| compound | space group | theory | result | measured |
|---|---|---|---|---|
| Br5MnNp | C2/c | r2SCAN+U+rVV10 | effective hole mass mh parallel to [101] 0.90 mₑ; effective mass of holes in a direction inclined at 3° to [10−1] 21 mₑ; mh* (∥ b) 22 mₑ | - |
| SrCaTe2 | P4/mmm | LDA | volume 32.5 Å^3/atom | - |
| 2H-MoS2 | P63/mmc | r2SCAN+rVV10 | thermal pressure coefficient along the a axis at 300 K 1.9 MPa/K; b-axis thermal pressure coefficient at 300 K 1.9 MPa/K; thermal pressure coefficient along the c axis at 300 K 0.58 MPa/K | - |
| BaGa2Pd2 | C2/c | r2SCAN | elastic constant C46 3.9 GPa | - |
| MgSe4Tm2 | Fd-3m | r2SCAN | orientationally averaged static dielectric constant ε(0) 12.2; mean polar optical phonon energy 28 meV; average phonon energy 18 meV | - |
| In2O5Sn | Cmcm | r2SCAN | constant-volume specific heat capacity at 298 K 0.362 J/(g K) | - |
| Mg2SSe | P-4m2 | r2SCAN | largest principal value of the r2SCAN BTE lattice thermal conductivity tensor at 300 K 22.08 W/mK | - |
| bismuthinite (bismuth sulfide) | - | LDA | enthalpy of formation -0.41 eV/atom | formation enthalpy -143.1 kJ/mol, or -0.2966 eV/atom (298 K, tabulated standard enthalpy of formation) |
| 3R-tantalum disulfide | - | r2SCAN+rVV10 | volume 19.6 Å^3/atom | TaS2 (Fmm2): volume 35.06 Å³/atom (diffraction) |
| AgAu3GaZn | P21/m | r2SCAN | Im ε_inter at ħω = 3 eV 6.8; Im ε_inter at ħω = 5 eV 4.5 | - |
| La3Pd4In2 | C2/m | r2SCAN | Bader volume averaged over La sites 23.3 Å3; Bader volume averaged over Pd sites 24.0 Å3; Bader volume averaged over In sites 24.3 Å3 | - |
| C42H22N8O2 | C2 | r2SCAN+rVV10 | principal component of the electric field gradient at the oxygen site 14.8 ×10²¹ V/m²; oxygen electric field gradient (EFG) asymmetry parameter 0.65; absolute value of the nuclear quadrupole coupling constant of oxygen 9.16 MHz; frequency of the uppermost O NQR line 2.57 MHz | - |